{"compound": "AgMgCrF6", "space_group": "P-31c", "method": "hybrid DFT (HSE06)", "computed band gap [eV]": 4.99}
{"compound": "Pb2SeTe", "space_group": "P4/nmm", "system": "+2.4% biaxial strain parallel to (001)", "method": "hybrid DFT (HSE06)", "computed band gap [eV]": 0.96, "expt.": "unstrained PbSe0.5Te0.5 (alloy, Fm-3m): band gap 0.3 eV (300 K, optical gap)"}
{"compound": "CsAgI2", "space_group": "C2/c", "method": "hybrid DFT (HSE06)", "computed band gap [eV]": 3.55}
{"compound": "Sr6CaZr(BO3)6", "space_group": "R-3", "method": "hybrid DFT (HSE06)", "computed band gap [eV]": 6.02}
{"compound": "SrSn4(PO4)6", "space_group": "R-3", "method": "hybrid DFT (HSE06)", "computed band gap [eV]": 5.81}
{"compound": "CeSiI", "space_group": "P-3m1", "method": "hybrid DFT (HSE06)", "computed band gap [eV]": 0.00}
{"compound": "BiTeSe", "space_group": "C2/m", "method": "hybrid DFT (HSE06)", "computed band gap [eV]": 0.68}
{"compound": "LiBaFeF6", "space_group": "P312", "method": "hybrid DFT (HSE06)", "computed band gap [eV]": 5.32}
{"compound": "NaMo2O2Cl6", "space_group": "C2/m", "method": "hybrid DFT (HSE06)", "computed band gap [eV]": 0.00}
{"compound": "MgB2GeO6", "space_group": "R-3", "system": "+3% shear strain between [1-100] and [0001]", "method": "DD-r2SCANH", "computed band gap [eV]": 8.41}
{"compound": "K3FeS3", "space_group": "P2_1/c", "method": "hybrid DFT (HSE06)", "computed band gap [eV]": 2.89}
{"compound": "KEuVO4", "space_group": "Cmcm", "method": "hybrid DFT (HSE06)", "computed band gap [eV]": 1.34}
{"compound": "BaAg3Se3", "space_group": "P63/m", "method": "r2SCAN+rVV10", "computed band gap [eV]": 0.00}
{"compound": "SrNiF6", "space_group": "R-3", "method": "DD-RSH-CAM", "computed band gap [eV]": 8.19}
{"compound": "IrAg2CuAl4", "space_group": "P3m1", "system": "+1.6% uniaxial strain along [11-20]", "method": "vdW-DF-cx", "computed band gap [eV]": 0.00}
{"compound": "CaRhF6", "space_group": "R-3", "method": "hybrid DFT (HSE06)", "computed band gap [eV]": 2.23}
{"compound": "Cd2UWO8", "space_group": "Cmmm", "method": "hybrid DFT (HSE06)", "computed band gap [eV]": 3.32}
{"compound": "kesterite-type Cu2ZnSnS4", "system": "+2.4% biaxial strain parallel to (001)", "method": "revPBE0", "computed band gap [eV]": 1.91}
{"compound": "Mn(SCN)2", "space_group": "C2/m", "method": "hybrid DFT (HSE06)", "computed band gap [eV]": 3.70, "expt.": "band gap 4.2 eV (powder, diffuse reflectance)"}
{"compound": "zinc-blende GaN", "method": "hybrid DFT (HSE06)", "computed band gap [eV]": 3.05, "expt.": "band gap 3.3 eV (cubic)"}
{"compound": "MgInGaTe2S2", "space_group": "P1", "method": "hybrid DFT (HSE06)", "computed band gap [eV]": 2.26}
{"compound": "LaZrIn6", "space_group": "P4/mmm", "method": "DFT (r2SCAN)", "computed band gap [eV]": 0.00}
{"compound": "MgBe3O4", "space_group": "P2_1", "method": "DFT (r2SCAN)", "computed band gap [eV]": 6.59}
{"compound": "SrMg2P2", "space_group": "I4/mmm", "method": "hybrid DFT (HSE06)", "computed band gap [eV]": 1.25}
{"compound": "Rb2NiOsO6", "space_group": "P-3m1", "method": "hybrid DFT (HSE06)", "computed band gap [eV]": 1.89}
{"compound": "RbInI2", "space_group": "C2/c", "method": "TASK", "computed band gap [eV]": 3.62}
{"compound": "CS2", "space_group": "P4_2/mnm", "system": "at 2 GPa", "method": "TASK", "computed band gap [eV]": 3.32}
{"compound": "La3Rh8Au", "space_group": "R-3m", "method": "hybrid DFT (HSE06)", "computed band gap [eV]": 0.00}
{"compound": "C7H3N2O6Rb", "space_group": "C2/c", "method": "hybrid DFT (HSE06)", "computed band gap [eV]": 3.27}
{"compound": "YFeScCrN4", "space_group": "C2/m", "method": "DFT (r2SCAN)", "computed band gap [eV]": 0.00}
{"compound": "AgZnPO4", "space_group": "I-4", "system": "+1.6% biaxial strain in (001), no Poisson relaxation", "method": "DFT (r2SCAN)", "computed band gap [eV]": 2.41}
{"compound": "NaIn2GaF6", "space_group": "Fm-3m", "method": "hybrid DFT (HSE06)", "computed band gap [eV]": 4.08}